{"formula": "Y3Al5O12 (garnet, Ia-3d, 160 atoms per cell)", "source": "measured", "unit-cell volume": "1729 Å³, or 10.81 Å³ per atom"}
{"formula": "TbMnO3 (Pnma, 20 atoms per cell, diffraction)", "source": "measured", "unit-cell volume": "229.8 Å³, or 11.49 Å³ per atom"}
{"formula": "Na6S2ClO8F (Fm-3m, 72 atoms per cell, diffraction)", "source": "measured", "unit-cell volume": "1021 Å³, or 14.19 Å³ per atom"}
{"formula": "LiTl (Pm-3m, Z = 1, diffraction)", "source": "measured", "unit-cell volume": "40.14 Å³, or 20.07 Å³ per atom"}
{"formula": "GdNi5 (hexagonal, P6/mmm, 6 atoms per cell)", "source": "measured", "unit-cell volume": "82.55 Å³, or 13.76 Å³ per atom"}
{"formula": "CaCO3 (R-3c, hexagonal axes, Z = 6)", "source": "measured", "unit-cell volume": "365.6 Å³, or 12.19 Å³ per atom"}
{"formula": "CrSi (B20, P213, Z = 4)", "source": "measured", "unit-cell volume": "98.74 Å³, or 12.34 Å³ per atom"}
{"formula": "MnPd (Pm-3m, Z = 1, diffraction)", "source": "measured", "unit-cell volume": "31.26 Å³, or 15.63 Å³ per atom"}
{"formula": "Cs2CoSiO4 (Cmc21, Z = 4, diffraction)", "source": "measured", "unit-cell volume": "590.7 Å³, or 18.46 Å³ per atom"}
{"formula": "AlSe2Cl4 (Pbam, Z = 8, diffraction)", "source": "measured", "unit-cell volume": "1623 Å³, or 28.98 Å³ per atom"}
{"formula": "W2B (CuAl2 type (C16), I4/mcm, Z = 4)", "source": "measured", "unit-cell volume": "146.5 Å³, or 12.21 Å³ per atom"}
{"formula": "TbVO4 (tetragonal zircon, I41/amd, Z = 4, diffraction)", "source": "measured", "unit-cell volume": "326.7 Å³, or 13.61 Å³ per atom"}
{"formula": "ZnS (P63mc, 4 atoms per cell, diffraction)", "source": "measured", "unit-cell volume": "79.23 Å³, or 19.81 Å³ per atom"}
{"formula": "La4Ge3S12 (Ge3La4S12 type, R3c, Z = 6, hexagonal axes, X-ray diffraction)", "source": "measured", "unit-cell volume": "2640 Å³, or 23.16 Å³ per atom"}
{"formula": "VC (B1 (NaCl), Fm-3m, 8 atoms per cell)", "source": "measured", "unit-cell volume": "72.3 Å³, or 9.04 Å³ per atom"}
{"formula": "Ta2H15N6Cl7 (Cmcm, Z = 4, diffraction)", "source": "measured", "unit-cell volume": "1502 Å³, or 12.52 Å³ per atom"}
{"formula": "RbBr (Fm-3m, 8 atoms per cell, diffraction)", "source": "measured", "unit-cell volume": "325.2 Å³, or 40.65 Å³ per atom"}
{"formula": "C12H36Br2P4Tc (I-42m, 110 atoms per cell, 150 K, X-ray diffraction)", "source": "measured", "unit-cell volume": "1089 Å³, or 9.90 Å³ per atom"}
{"formula": "Pd (face-centred cubic, Fm-3m, 4 atoms per cell, 293.15 K, time-of-flight neutron powder diffraction)", "source": "measured", "unit-cell volume": "58.88 Å³, or 14.72 Å³ per atom"}
{"formula": "Cu2Se (antifluorite, Fm-3m, Z = 4, cubic phase stable above 120 C)", "source": "measured", "unit-cell volume": "195.7 Å³, or 16.31 Å³ per atom"}
{"formula": "Pd (fcc, Fm-3m, 4 atoms per cell, 293 K)", "source": "measured", "unit-cell volume": "58.5 Å³, or 14.63 Å³ per atom"}
{"formula": "LiH3Se2O6 (Pc, Z = 2, diffraction)", "source": "measured", "unit-cell volume": "259.8 Å³, or 10.82 Å³ per atom"}
{"formula": "Nb3Pt (Pm-3n, Z = 2, experimental value quoted from earlier compilations)", "source": "measured", "unit-cell volume": "136.6 Å³, or 17.07 Å³ per atom"}
{"formula": "CaPdF6 (LiSbF6 type, R-3, hexagonal axes, 24 atoms per cell)", "source": "measured", "unit-cell volume": "340.3 Å³, or 14.18 Å³ per atom"}
{"formula": "CsNiBr3 (P63/mmc, 10 atoms per cell, 100 K, diffraction)", "source": "measured", "unit-cell volume": "296.6 Å³, or 29.66 Å³ per atom"}
{"formula": "Y2Si2O7 (C2/m, 22 atoms per cell, 280 K, diffraction)", "source": "measured", "unit-cell volume": "284.2 Å³, or 12.92 Å³ per atom"}
{"formula": "C7H12O4 (C2, 92 atoms per cell, 173 K, diffraction)", "source": "measured", "unit-cell volume": "797.8 Å³, or 8.67 Å³ per atom"}
{"formula": "CrN (carlsbergite, Fm-3m, 8 atoms per cell)", "source": "measured", "unit-cell volume": "71.99 Å³, or 9.00 Å³ per atom"}
{"formula": "ZrCo2 (C15, Fd-3m, Z = 8)", "source": "measured", "unit-cell volume": "335.7 Å³, or 13.99 Å³ per atom"}
{"formula": "Li5SbS3I2 (Pnnm, Z = 4, diffraction)", "source": "measured", "unit-cell volume": "1062 Å³, or 24.13 Å³ per atom"}
{"formula": "SrIn6Cu7 (Pnnm, 112 atoms per cell, diffraction)", "source": "measured", "unit-cell volume": "2024 Å³, or 18.07 Å³ per atom"}
{"formula": "Cd2GaAgSe4 (Pmn21, 16 atoms per cell, powder X-ray diffraction)", "source": "measured", "unit-cell volume": "413.8 Å³, or 25.86 Å³ per atom"}